As measured, TeO2 (alpha, tetragonal paratellurite, P41212) has an electronic permittivity of 5.38 (single crystal, along c, 300 K, FT-IR reflectance). When TeO₂ [P2₁2₁2₁] is calculated with r²SCAN with independent particles and HSE06's gap, the Vd is 19.7, the spread of the absorption onset energy E_onset between polarisations is 0.02 eV, the ion-clamped dielectric constant within the independent-particle approximation (IPA) is 4.99, the maximum theoretical power conversion efficiency (PCE) of a solar absorber layer 500 nm thick is 0.0 % and the linear absorption coefficient at a wavelength of 589 nm is 0.00 per μm.